Calculated properties

Q: What does r2SCAN give for O₄SrY₂ in Cmcm?
A: The vibrational entropy (50 K) is 9.8 J/(mol K), the vibrational entropy (100 K) is 38.5 J/(mol K), the vibrational entropy (200 K) is 103.6 J/(mol K), the vibrational entropy (298 K) is 157.5 J/(mol K), the vibrational entropy (600 K) is 268.1 J/(mol K) and the vibrational entropy (1000 K) is 354.9 J/(mol K).

Task: estimate the PBEsol+DMFT result for FeS in P6₃/mmc.
Answer: electronic heat capacity coefficient γ 11.020 mJ/(mol K²)
Experimentally, FeS (P4/nmm) has a Sommerfeld coefficient of 5.1 mJ/(mol K²) (at a low temperature, from the heat capacity, on a single crystal).

Task: estimate the r2SCAN result for LaRuSn₂ in Cmcm.
Answer: energy above hull 53 meV/atom, cohesive energy 4.73 eV/atom, states at Fermi level 0.75 per eV per atom, unenhanced Sommerfeld coefficient 7.12 mJ/(mol K²), density 7.91 g/cm³ and formation energy with spin-orbit coupling -0.544 eV/atom

Q: What does r²SCAN+rVV10 give for Bi₂In₂Sn₃ in Pnnm?
A: The energy above hull is 138 meV/atom, the cohesive energy is 2.85 eV/atom, the states at Fermi level is 0.44 per eV per atom, the unenhanced Sommerfeld coefficient is 7.28 mJ/(mol K²), the density is 8.33 g/cm³ and the formation energy with spin-orbit coupling is 0.099 eV/atom.

Task: estimate the PBEsol+DMFT result for Al₅Co₄Ir in P4/mmm.
Answer: electronic heat capacity coefficient γ 13.50 mJ/(mol K²)

Q: What does r2SCAN give for LaAuSn2 in P21/m?
A: The energy above hull is 12 meV/atom, the cohesive energy is 4.17 eV/atom, the states at Fermi level is 0.19 per eV per atom, the unenhanced Sommerfeld coefficient is 1.76 mJ/(mol K²), the density is 8.93 g/cm³ and the formation energy with spin-orbit coupling is -0.714 eV/atom.

Task: estimate the PET-MAD, harmonic, at constant volume, on a structure that the potential relaxed and DFT didn't result for AgP₃Ru₂ in Pm.
Answer: harmonic heat capacity at 298 K by a learned potential 132.0 J/(mol K)

Q: What does r2SCAN give for B₆VY₂ in P6/mmm?
A: The energy above hull is 105 meV/atom, the cohesive energy is 6.18 eV/atom, the states at Fermi level is 0.19 per eV per atom, the unenhanced Sommerfeld coefficient is 4.14 mJ/(mol K²) and the density is 5.07 g/cm³.

Q: What does r2SCAN give for AgScSeS in Cm?
A: The vibrational entropy (50 K) is 23.6 J/(mol K), the vibrational entropy (100 K) is 58.4 J/(mol K), the vibrational entropy (200 K) is 112.8 J/(mol K), the vibrational entropy (298 K) is 149.2 J/(mol K), the vibrational entropy (600 K) is 216.8 J/(mol K) and the vibrational entropy (1000 K) is 267.2 J/(mol K).

Q: What does r²SCAN+rVV10 give for glassy Ga₁₃In₈Se₇₉ (remark: a learned potential made the glass)?
A: The vibrational entropy at 300 K is 5.08 k_B per atom and the zero-point energy is 25.3 meV/atom.

Q: What does r2SCAN give for AuCa₁₂Zn₆ in Im3̄?
A: The energy above hull is 72 meV/atom, the cohesive energy is 2.15 eV/atom, the states at Fermi level is 0.73 per eV per atom, the unenhanced Sommerfeld coefficient is 32.5 mJ/(mol K²), the density is 3.17 g/cm³ and the formation energy with spin-orbit coupling is -0.195 eV/atom.

Task: estimate the r2SCAN result for LiS₄ScU in Imma.
Answer: energy above hull 30 meV/atom, cohesive energy 5.17 eV/atom, states at Fermi level 0.11 per eV per atom, unenhanced Sommerfeld coefficient 1.82 mJ/(mol K²), density 4.23 g/cm³ and formation energy with spin-orbit coupling -1.907 eV/atom